composition	unit-cell volume (experimental) [Å³]
Y4GaSbS9 (Aea2, Z = 8, 293 K, diffraction)	2601
MgNiGe (orthorhombic TiNiSi type, Pnma, Z = 4, 300 K, Pnma setting, X-ray diffraction)	183
Rb2PdF6 (cubic, Fm-3m, Z = 4, X-ray powder diffraction)	629.4
Cs2Te (Pnma, Z = 4)	652.4
Y2Al3Si2 (C2/m, Z = 2, 293 K, diffraction)	267.6
LiCl (fcc, Fm-3m, 8 atoms per cell, 0 K, extrapolated from room temperature to static limit, zero-point motion removed)	129.6
Mn2Sn (P63/mmc, Z = 2, diffraction)	91.16
In2Si2O7 (Fd-3m, Z = 8, powder, X-ray diffraction)	834